Within DFT-HSE06, tetragonal Ti2Pt2InSb [I-42d, no. 122] ((001)-plane biaxial strain: -1.2%) is found to have a calculated bandgap energy of 1.29 eV. tetragonal MnTiO4 [I4_1md, no. 109] was studied in DFT-HSE06, where its calculated bandgap energy equals 2.18 eV. monoclinic KGdP2O7 [C2, no. 5] was studied in DFT-HSE06, where its calculated bandgap energy equals 7.23 eV. Within DFT-HSE06, the (11-20) surface of Na2LiCoH6 [P-3m1] (7.5 Å film) is found to have a calculated bandgap energy of 3.72 eV. rhombohedral CdAsP [R3m, no. 160] was studied in DFT-HSE06, where its calculated bandgap energy equals 0.00 eV. Within HSE03, orthorhombic Ca3GeO [Imma, no. 74] (ε_[100] = +2%, uniaxial) is found to have a calculated bandgap energy of 0.41 eV. As measured, Ca3GeO (Imma) has an optical gap of 0.8 eV (from a Tauc plot for a direct gap, at room temperature, by diffuse reflectance, on a pressed powder). tetragonal ordered Si0.5Sn0.5 [I-4, no. 82] was studied in DFT-HSE06, where its calculated bandgap energy equals 1.01 eV. Within evGW0@r2SCAN, tetragonal Be2Cd3SSe4 [I-4m2, no. 119] ((001)-plane biaxial strain: -3%) is found to have a calculated bandgap energy of 2.00 eV. Within HSE06+D3(BJ), monoclinic Sc2Bi2Sb2S9 [Cm, no. 8] is found to have a calculated bandgap energy of 1.63 eV. Within DFT-HSE06, monoclinic ordered TiGe0.75Si0.25 [P2_1/m, no. 11] is found to have a calculated bandgap energy of 0.00 eV. KCrF3 [C2/m] was studied in DFT-HSE06, where its calculated bandgap energy equals 3.71 eV. cubic C4H12Br4FeP [F-43m, no. 216] ((001)-plane biaxial strain: -1%) was studied in DSH, where its calculated bandgap energy equals 5.86 eV. monoclinic BaPbGa4O8 [Pm, no. 6] was studied in DFT-HSE06, where its calculated bandgap energy equals 4.75 eV. Rb3K3TeS2Se3 [R3] (+1.5% uniaxial strain along [1-100], other dimensions held) was studied in DFT-PBEsol, where its calculated bandgap energy equals 0.72 eV. orthorhombic SrPd6In6 [Immm, no. 71] was studied in DFT-r2SCAN, where its calculated bandgap energy equals 0.00 eV. rhombohedral K3Ir2O6 [R-3, no. 148] was studied in DFT-HSE06, where its calculated bandgap energy equals 1.02 eV. CuCNSe [P63mc] was studied in DFT-HSE06, where its calculated bandgap energy equals 3.10 eV. orthorhombic Cu2Hg2SnSe5 [C222_1, no. 20] was studied in r2SCAN+rVV10, where its calculated bandgap energy equals 0.00 eV. Within DD-r2SCANH, tetragonal YSi2TaO8 [I-4m2, no. 119] is found to have a calculated bandgap energy of 6.20 eV. monoclinic Au2ZnSiS2Se2 [C2, no. 5] was studied in DFT-HSE06, where its calculated bandgap energy equals 1.51 eV. monoclinic RbCuCoSe3 [P2_1/m, no. 11] was studied in DFT-HSE06, where its calculated bandgap energy equals 0.00 eV. Within PBEsol+DMFT, orthorhombic CoC4N2H4F2 [Cmmm, no. 65] (remark: not the ground state) is found to have a calculated bandgap energy of 1.27 eV. Cu2CrSiSe4 [Pmn21] (+3.6% biaxial strain in the (100) plane) was studied in DFT-r2SCAN, where its calculated bandgap energy equals 0.00 eV. Within DD-RSH-CAM, triclinic C17H22B10 [P-1, no. 2] is found to have a calculated bandgap energy of 3.76 eV. KYbS2 [P63/mmc] was studied in DD-PBE0 (remark: 4f levels left out), where its calculated bandgap energy equals 3.75 eV. Within DFT-HSE06, triclinic MgSc2VO6 [P1, no. 1] is found to have a calculated bandgap energy of 2.99 eV. Within DFT-HSE06, tetragonal Ti2NbAl5(100) surface [I4/mmm, no. 139] (film thickness 5.9 Å) is found to have a calculated bandgap energy of 0.00 eV. cubic WIrNi4 [F-43m, no. 216] was studied in WC, where its calculated bandgap energy equals 0.00 eV. tetragonal Zr3O4 [I4/mmm, no. 139] was studied in DFT (LDA), where its calculated bandgap energy equals 0.00 eV. monoclinic AgScS2O8 [C2/m, no. 12] was studied in r2SCAN0, where its calculated bandgap energy equals 6.29 eV. The (010) surface of Sr2GeO4 [Fddd] (5.2 Å film) was studied in HISS, where its calculated bandgap energy equals 5.03 eV. CsCl-type VRu was studied in rSCAN, where its calculated bandgap energy equals 0.00 eV. As measured, it has a band gap of 0 eV (CsCl type, a metal, no gap).